With r2SCAN meta-GGA, we obtain for Sc8In (I4/mmm) a unit-cell edge length a of 9.837 Å, a unit-cell edge length c of 4.519 Å, a mass density of 3.603 g/cm^3, a mean nearest-neighbour (NN) spacing of 3.211 Å and a mean separation ⟨d⟩ between scandium and its 12 closest neighbors of 3.254 Å.
With DFT (PBEsol), we obtain for tetragonal PtAgCuAl (P4_2/mmc) a unit-cell edge length a of 3.981 Å, a mass density of 11.52 g/cm^3 and a mean nearest-neighbour (NN) spacing of 2.676 Å.
With DFT (PBEsol), we obtain for rhombohedral RbDyO2 (R-3m) a unit-cell edge length a of 3.466 Å, a unit-cell edge length c of 19.34 Å, a mass density of 6.933 g/cm^3 and a mean nearest-neighbour (NN) spacing of 2.450 Å. As measured, it has a = 3.48, c = 19.4 Å (α-NaFeO2 type).
With DFT (PBEsol), we obtain for GeS2 (Pc) a unit-cell edge length a of 6.796 Å, a unit-cell parameter b of 22.56 Å, a unit-cell edge length c of 6.797 Å and a conventional unit-cell parameter β of 107.5 °.
With r2SCAN+D3(BJ), we obtain for rhombohedral bismuth telluride (at 6 GPa) a unit-cell edge length a of 4.248 Å, a unit-cell edge length c of 29.54 Å, a mass density of 8.642 g/cm^3, a mean nearest-neighbour (NN) spacing of 3.032 Å, a shortest center-to-vertex distance in the Te coordination polyhedron of 3.001 Å and a maximum first-shell bond length around tellurium of 3.157 Å. As measured, Bi2Te3 (rhombohedral tetradymite, R-3m) at ambient pressure has a = 4.384, c = 30.487 Å. As measured, Bi2Te3 (tellurobismuthite, R-3m) at ambient pressure has a density of 7.815 g/cm³.
With HSE06 hybrid DFT, we obtain for RbKAg2Te2 (P-3m1) a unit-cell edge length a of 4.818 Å, a unit-cell edge length c of 10.10 Å, a mass density of 4.870 g/cm^3, a mean nearest-neighbour (NN) spacing of 3.104 Å and a minimum atomic pair distance r_min of 2.782 Å.
Calculations on B11 TiAu (P4/nmm) (+1.5% biaxial strain in the (110) plane) with r2SCAN meta-GGA yield a unit-cell edge length a of 3.336 Å, a unit-cell edge length c of 6.182 Å, a mass density of 11.82 g/cm^3, a mean nearest-neighbour (NN) spacing of 2.710 Å, a shortest center-to-vertex distance in the Ti coordination polyhedron of 2.710 Å and a maximum first-shell bond length around titanium of 3.336 Å. Measurements on unstrained TiAu (TiCu type (B11), P4/nmm) find a = 3.33 Å (room-temperature phase).
Calculations on Zn substituting for Cd (site 2 of 7) in MgCd7S4Se4 (P1) (1 in 14) with r2SCAN meta-GGA yield a unit-cell edge length a of 4.213 Å, a unit-cell parameter b of 8.041 Å, a unit-cell edge length c of 13.09 Å, an average of the 4 shortest interatomic distances from the doping site of 2.407 Å and a volumetric strain based on volume per atom of -1.551 %.